When fcc Pd (uniaxial strain ε = +0.8% along [111]) is calculated with HSE06, the volume is 14.9 Å³ per atom. Measurements on unstrained Pd (Fm-3m) find a volume of 14.75 Å³/atom (diffraction).
We ran r2SCAN on AgK2O12Pu3 (space group C2/m) and found that its volume is 16.2 Å³ per atom.
We ran r2SCAN on HfSi2 (space group P6222) and found that its volume is 16.0 Å³ per atom. Measurements on HfSi2 (Cmcm) find a volume of 16.23 Å³/atom (diffraction).
When HfPt2S8Ti (space group P2/m) is calculated with r2SCAN+D3(BJ), the volume is 19.8 Å³ per atom.
We ran r2SCAN on AlB4Y (space group P6/mmm) and found that its volume is 10.1 Å³ per atom.
When Ca4Cu2Zn3 (space group C2/m) is calculated with r2SCAN, the volume is 23.4 Å³ per atom.
We ran PBEsol on ClCs5F4 (space group C2/m) and found that its volume is 29.1 Å³ per atom.
We ran PET-OMat-S (machine-learned potential) on Pd3Y2Zn (space group R-3m) and found that its volume is 18.9 Å³ per atom.
We ran r2SCAN+rVV10 on CeEuP2 (space group R-3m) and found that its volume is 25.1 Å³ per atom.
When As2BaLi2 (space group I4/mmm) is calculated with r2SCAN, the volume is 22.1 Å³ per atom.
When NbZnAl2 (space group P4/mmm) is calculated with r2SCAN, the volume is 15.3 Å³ per atom.
We ran vdW-DF-cx on half-Heusler HoNiSb and found that its volume is 20.4 Å³ per atom. Experimentally, it has a volume of 20.46 Å³/atom (diffraction).
We ran r2SCAN+rVV10 on ordered TlCl0.4Br0.6 (space group C2/m) and found that its volume is 34.3 Å³ per atom.
We ran r2SCAN on MoRhPt3 (space group Cm) and found that its volume is 15.0 Å³ per atom.
When O2PbTiZr (space group Cmcm) is calculated with MACE-MPA-0 (machine-learned potential), the volume is 15.4 Å³ per atom.
We ran r2SCAN on Au2Co2O6Te (space group C2/m) (biaxially strained by +1.5% in the (010) plane) and found that its volume is 14.1 Å³ per atom.
When LaS2Y (space group P4/mmm) is calculated with rev-vdW-DF2, the volume is 23.0 Å³ per atom.
When Au2BaLa (space group P21/m) is calculated with r2SCAN, the volume is 30.1 Å³ per atom.
When ClHMgO (space group P63mc) is calculated with r2SCAN+rVV10, the volume is 12.6 Å³ per atom.
When AgCuSnTe4Zn (space group I-4) is calculated with r2SCAN, the volume is 30.3 Å³ per atom.
We ran MS-PBEl on BMg2Pd6 (space group Fm-3m) (uniaxial strain ε = -1.5% along [110]) and found that its volume is 14.4 Å³ per atom.
When InB4P4Sb (space group I-4) is calculated with MS0, the volume is 15.0 Å³ per atom.
When Rb3TaTe4 (space group I-43m) is calculated with PBEsol, the volume is 41.1 Å³ per atom.
When Ga3In3PSb5 (space group Pm) (uniaxial strain ε = +2.4% along [001]) is calculated with PBEsol, the volume is 30.4 Å³ per atom.
When AsGaGeSi3 (space group P212121) is calculated with r2SCANh, the volume is 21.9 Å³ per atom.
When C12H16CoN6O2S2 (space group P-1) is calculated with r2SCAN+rVV10, the volume is 10.3 Å³ per atom. Measurements on it find a volume of 11.09 Å³/atom (293 K, diffraction).
When Co7Nb2 (space group C2/m) (biaxially strained by -0.8% in the (100) plane) is calculated with MACE-MPA-0 (machine-learned potential), the volume is 12.2 Å³ per atom.
When B2Bi2O7Zn (space group Pba2) is calculated with r2SCANh, the volume is 12.1 Å³ per atom. Experiment gives it a volume of 12.13 Å³/atom (293 K, diffraction).
We ran PBEsol on ZrRuFeSn (space group F-43m) and found that its volume is 15.6 Å³ per atom.
When GeSe2 (space group I-42d) (8 GPa) is calculated with PBEsol+D3(BJ)-ATM, the volume is 20.8 Å³ per atom.
We ran r2SCAN+U+rVV10 on Cl5LiMnTl2 (space group Cmc21) and found that its volume is 25.3 Å³ per atom.
We ran r2SCAN on Fe4VY (space group F-43m) and found that its volume is 14.8 Å³ per atom.